Calculated properties

- Ca1 F8 Li2 Pb1 (I-4, #82): r2SCAN nearest neighbours (Li–F) 1.89 Å, nearest neighbours (Pb–F) 2.15 Å, nearest neighbours (Ca–F) 2.30 Å
- Ge2 Nd1 Pd1 (Cmcm, #63): r2SCAN nearest neighbours (Pd–Ge) 2.44 Å, nearest neighbours (Nd–Ge) 3.25 Å
- Co2 Ni3 Pt2 (C2/m, #12), +1.6% uniaxial strain along [010]: PBEsol volume 11.9 Å³ per atom
- Cr2 Ni9 W1 (P4/mmm, #123): r2SCAN plasma frequency 2.75 eV, rms Fermi velocity 1.92 ×10⁵ m/s, resistivity times mean free path 15.5 ×10⁻¹⁶ Ω m², lowest plasma frequency 1.96 eV, highest plasma frequency 3.07 eV, resistivity times mean free path along best axis 12.9 ×10⁻¹⁶ Ω m²
- Bi2Ti2O7 (bismuth pyrotitanate) (P41212, #92): r²SCANh (remark: without LO-TO splitting) highest zone-center phonon 807 cm⁻¹
- Pd8 Ru1 Se15 (R3, #146): r²SCAN+rVV10 volume 19.7 Å³ per atom
- Ba2 Bi1 O6 Sb1 (R-3, #148): r²SCAN with the gap of HSE06, with independent particles film's extinction coefficient k at 193 nm 0.78, film's refractive index n at 193 nm 2.05
- Ga3 Ni4 V1 (P4/mmm, #123): r2SCAN elastic constant (C11) 214 GPa, elastic constant (C12) 154 GPa, elastic constant (C13) 172 GPa, elastic constant (C33) 204 GPa, elastic constant (C44) 112 GPa, elastic constant (C66) 101 GPa
- Ru2 Ta3 W1 (Imma, #74): r2SCAN colour CIELAB (L*) 81, colour CIELAB (a*) 0.00, colour CIELAB (b*) 0.00, colour CIELAB (C*) 1
- F2 K1 Mg2 Na1 O10 Si4 (C2/m, #12), n-type conduction: r²SCAN + SOC Seebeck coefficient at 600 K (doping 1e+18 per cm³) -495 μV/K, Seebeck coefficient at 600 K (doping 1e+19 per cm³) -299 μV/K, Seebeck coefficient at 600 K (doping 1e+20 per cm³) -124 μV/K
- As2 Pt3 Sr3 (R-3m, #166): HSE06 magnetic moment 0.00 μB per atom
- Mg6GeO8 (Fm-3m): MACE-MPA-0 (machine-learned potential) volume 10.2 Å³ per atom
- CdBe6S7 (R3m): PBEsol lowest optical phonon at the zone centre (negative if imaginary) 43.40 cm⁻¹, mean electronic relative permittivity 5.617, long-wavelength refractive index (mean over directions) 2.370, birefringence (extraordinary less ordinary index) 0.061
- Al9 Ba1 Fe2 (P6/mmm, #191), (10-10)-oriented surface: r2SCAN surface energy 1.27 J/m²
- Ru2HfGa (P4/mmm): r2SCAN resistivity times mean free path along worst axis 12.8 ×10⁻¹⁶ Ω m²
- GaNbO4 (C2/m), -0.75% uniaxial strain along [100]: r2SCAN energy relative to the unstrained cell 0.446 meV/atom, uniaxial stress, positive in tension -1.298 GPa
- CaSnTeO6 (P-31c), (0001) surface, ending in half a plane of Ca over 3 O, from the bulk band edges: HSE06 surface electron affinity 2.12 eV
- Ag1 Ge1 Nd3 Se7 (P63, #173): r2SCAN (remark: 4f moments left out) magnetic moment 0.00 μB per atom
- Fe12 Ge3 Ni1 (Pm-3m, #221): r2SCAN mean Bader charge (Fe) 0.11 e, mean Bader charge (Ni) -0.25 e, mean Bader charge (Ge) -0.38 e
- SrSi2 (strontium disilicide) (P4332, #212): r2SCAN formation energy -0.42 eV per atom; vs expt.: SrSi2 (I41/amd): formation enthalpy -120.9 kJ/mol (298 K, Knudsen effusion mass spectrometry and weight loss)
- glassy hafnium aluminum oxynitride (Al/(Hf+Al) = 0.35, N/(N+O) = 0.5): r²SCAN+rVV10 (remark: a learned potential made the glass) harmonic heat capacity (100 K) 0.118 J/(g K), harmonic heat capacity (150 K) 0.178 J/(g K), harmonic heat capacity (200 K) 0.228 J/(g K), harmonic heat capacity (250 K) 0.268 J/(g K), harmonic heat capacity (300 K) 0.299 J/(g K), harmonic heat capacity (400 K) 0.339 J/(g K)
- CuAg3Zn12 (P4/mmm): r2SCAN bulk modulus 102 GPa
- NbP(101)/TlSe(110) stack: r²SCAN+rVV10 with HSE06 band edges (remark: this method failed a lab check: a barrier's change between two metals on one substrate) electron barrier 0.38 eV, hole barrier 0.14 eV
- Sb1 Sc1 Zr2 (Cmcm, #63): r2SCAN (remark: metallic, and in good metals electrons carry most of the heat) bulk over shear modulus 2.04, longitudinal sound speed 4.80 km/s, transverse sound speed 2.61 km/s, mean sound speed 2.91 km/s, Debye temperature 303 K, minimum lattice thermal conductivity 0.68 W/(m K)